ordered Sc₀.₅Al₀.₅N (P4/nmm), biaxially strained by +1.6% in the (001) plane | PET-OMat-S (machine-learned potential) | atomic volume 10.4 A^3/atom
Cs2ZrCl4F2 (C2/m) | r2SCAN+rVV10 | mass per unit volume 3.43 g cm⁻³ | E_hull (compound itself excluded from the hull) 38 meV/atom | cohesive energy (E_coh) 4.44 eV atom⁻¹
Nb2Mn3Si (P63/mmc), j: 0.52, double counting: fixed, kelvin: 600 | PBEsol+DMFT at 600 K with J = 0.52 eV and a fixed double counting, paramagnetic | DMFT spectral gap in the paramagnetic state 0.0 eV | DMFT mass enhancement 1/Z 1.6 | DMFT electronic specific heat coefficient per formula unit 44.5 mJ/(mol K²) | largest persistent on-site moment along one axis in the paramagnetic DMFT solution 0.6 μB | largest DMFT instantaneous local moment m_inst along the spin quantisation axis 1.94 μB
AuLi₂P (Cmcm) | HSEsol | mass per unit volume 6.17 g cm⁻³ | E_hull (compound itself excluded from the hull) 23 meV/atom
lead chloride fluoride (P-62m) | r2SCAN+rVV10 | lowest optical phonon frequency -73 cm⁻¹ | highest vibrational frequency 271 cm⁻¹
AgCs₂I (R-3m) | DFT-PBE | atomic volume 59.8 A^3/atom
F₆LiTl₂Y (Fm-3m) | DFT-HSE06 | magnetic moment 0.00 Bohr magnetons per atom
ordered Cd₀.₅Zn₀.₅Te (I-42d) | DFT-r2SCAN | calculated minimum vertical gap between the valence and conduction bands 1.41 eV
ScAg2Al (Fm-3m) | DFT-r2SCAN | atomic volume 17.7 A^3/atom; vs lab value: volume 17.68 Å³/atom (diffraction)
Al₂KMgP₃ (Ama2) | DFT-r2SCAN | magnetic moment 0.00 Bohr magnetons per atom
ordered SrMnSb₀.₅As₁.₅ (Imm2) | r2SCAN+rVV10 | mass per unit volume 5.45 g cm⁻³ | E_hull (compound itself excluded from the hull) -15 meV/atom | cohesive energy (E_coh) 3.77 eV atom⁻¹
PtS2 (P-3m1) | r2SCAN+rVV10 (remark: doubtful: it relaxed to a cell whose proportions differ from the given one's by over 8%) | calculated smallest direct gap 1.047 eV
AsCrP (C2/m) | DFT-r2SCAN | mass per unit volume 6.20 g cm⁻³ | E_hull (compound itself excluded from the hull) 182 meV/atom | cohesive energy (E_coh) 3.45 eV atom⁻¹ | electronic DOS g(E_F) 0.28 per eV per atom
delafossite CuLaO2 (R-3m) | DFT-PBEsol (remark: doubtful) | hole effective mass (harmonic mean over directions) 1.940 m₀
As₄Ga₂Mg₃ (C2) | r2SCAN+rVV10 | hole effective mass in the heaviest direction 0.85 m₀ | splitting between the top two valence bands at the VBM 0.00 eV | smallest splitting between the lowest and next conduction bands near the conduction band minimum 0.39 eV | smallest energy separation to the next band among states near the valence band maximum 0.00 eV | splitting between the spin-up and spin-down conduction band minima 0.00 eV | magnitude of the exchange splitting of the valence band edge 0.00 eV
NiAs-type titanium monosulphide, (10-11) surface | DFT-PBE | work function Φ 2.85 eV